DFT results

1. In3Pd2Co4Sc3 (I4/mmm, #139): r2SCAN G 65 GPa, Young modulus 164 GPa
2. Ga5Pd3Y2 (Cmc2_1, #36): r2SCAN free-carrier plasma frequency 3.76 eV, Fermi velocity vF (rms) 5.07 ×10⁵ m/s, interconnect figure of merit ρλ 18.7 ×10⁻¹⁶ Ω m², minimum plasma energy ħω_p 2.21 eV, maximum Drude plasma frequency 5.17 eV, figure of merit ρλ along the optimal transport axis 10.4 ×10⁻¹⁶ Ω m²
3. Mn2Ge (P63/mmc), +4.5% shear strain between [0001] and [11-20]: HISS net magnetization 3.0 Bohr magnetons per atom
4. La5Ir2AuIn2 (P4/mbm): r2SCAN ρλ figure of merit along the worst transport axis 45.2 ×10⁻¹⁶ Ω m²
5. PdSe6Br2 (P-1), at 300 K: r²SCAN+rVV10 median phonon MFP for thermal transport 13 nm, median group velocity of heat-carrying phonons 1.6 km/s, median τph (heat carriers) 7.5 ps
6. ZrMg2O4 (C2/m, #12), free holes: r²SCAN + spin-orbit coupling thermopower at 900 K for a doping level of 1e+18 cm⁻³ 813 μV K⁻¹, thermopower at 900 K for a doping level of 1e+19 cm⁻³ 615 μV K⁻¹, thermopower at 900 K for a doping level of 1e+20 cm⁻³ 419 μV K⁻¹, thermopower at 900 K for a doping level of 1e+21 cm⁻³ 239 μV K⁻¹
7. Pd3SrO4 (Pm-3n, #223), Pd–Sr antisite pair, charge: 0: r2SCAN ΔE for site exchange of a nearby atom pair 4.55 eV
8. Ir3Mg2Si (Cmmm, #65): r2SCAN Vzz(Mg) 0.49 ×10²¹ V/m², asymmetry parameter η of the Mg EFG tensor 0.14, magnitude of the Mg quadrupole coupling constant 2.38 MHz, highest pure quadrupole resonance frequency of magnesium 0.711 MHz, Vzz(Si) -2.89 ×10²¹ V/m²
9. alpha-manganous sulfate: rev-vdW-DF2 spin moment at the Mn site 4.11 μB [lab value: ordered moment = 4.8 μB (for Mn, at 4.2 K, by neutron diffraction, on a polycrystal)]
10. ZrNb5 (Cmmm): r2SCAN hyperbolic bandwidth 0.00 eV, average interband contribution to Im(ε) in the 800–2500 nm range 43
11. non-crystalline Hf-Sc-Al-O-N (cation ratio Hf:Sc:Al = 70:18:12, N/(N+O) = 0.5): r²SCAN+rVV10 (remark: a learned potential made the glass) harmonic vibrational heat capacity per unit mass at 100 K 0.120 J g⁻¹ K⁻¹, harmonic vibrational heat capacity per unit mass at 150 K 0.179 J g⁻¹ K⁻¹, harmonic vibrational heat capacity per unit mass at 200 K 0.227 J g⁻¹ K⁻¹, harmonic vibrational heat capacity per unit mass at 250 K 0.263 J g⁻¹ K⁻¹, harmonic vibrational heat capacity per unit mass at 300 K 0.290 J g⁻¹ K⁻¹, harmonic vibrational heat capacity per unit mass at 400 K 0.325 J g⁻¹ K⁻¹
12. Rb2RuF8 (C2/m): r²SCAN shifted to the HSE06 gap optical absorption edge at 1 μm⁻¹ (direct transitions only) 3.52 eV, optical absorption edge at 10 μm⁻¹ (direct transitions only) 4.75 eV, α_direct at λ = 589 nm 0.00 per μm
13. NbB2 contact on diamond (111): r2SCAN interfacial energy 2.96 J/m2
14. CuYO3 (Pnma, #62), (100) face, top layer 2 O, then Y, from the bulk band edges: r2SCAN surface ionization energy 6.1 eV
15. Pd3CaBa2O6 (Fmmm, #69), vacancy on the Ca sublattice, at the allowed chemical potentials that minimize its formation energy: r²SCAN with HSE06 band edges (remark: further charges may be stable) formation energy in the -2 charge state with the Fermi level at the valence band maximum 3.39 eV
16. Pt2SrAs2 (P2_1/c, #14), (10-1) face: r²SCAN+rVV10 surface energy σ 0.9 J/m2
17. ordered Sn0.25Ge0.75 (C2/m, #12), neutral Sn on the Ge site (site 6 of 6), 32-atom supercell: PBEsol (remark: doubtful: it relaxed to a cell whose proportions differ from the given one's by over 8%) electronic DOS in a window of about ±0.4 eV centered on the Fermi energy 0.091 states/eV per atom
18. K2Si4O9 (P63/m): BEEF-vdW, with its ensemble's spread formation energy per atom -2.6 eV per atom [lab value: K2Si4O9 (β): formation enthalpy = -4330.4 kJ/mol (298 K)]
19. MnNiRhTa (I-4m2, #119): MN15-L electronic DOS in a window of about ±0.4 eV centered on the Fermi energy 0.590 states/eV per atom, max. atomic spin moment ms 3.978 μB
20. MoGeO2 (C2/m, #12), ε_biax = -2% in the (010) plane: PBEsol calculated band gap 0.0 eV
21. Cu2ScCa (P4/mmm, #123): r2SCAN atomic volume 19 Å³ per atom
22. Na (110)/NiSi2 (110) stack: r²SCAN+rVV10 ideal work of separation 1.44 J/m2, effective work of adhesion min(W_sep, 2γ_metal) 0.53 J/m2, equilibrium contact angle 0 deg, interfacial separation 2.23 Å
23. PbHgBa (P6_3/mmc, #194): PBEsol+D3(BJ) (remark: doubtful: it includes the strain energy of another functional's geometry) formation energy per atom -0.5 eV per atom
24. Na2AgCdBr6 (P1): r²SCAN+rVV10 E_hull 57 meV per atom, cohesive energy 2.64 eV per atom, theoretical density 4.40 g/cm3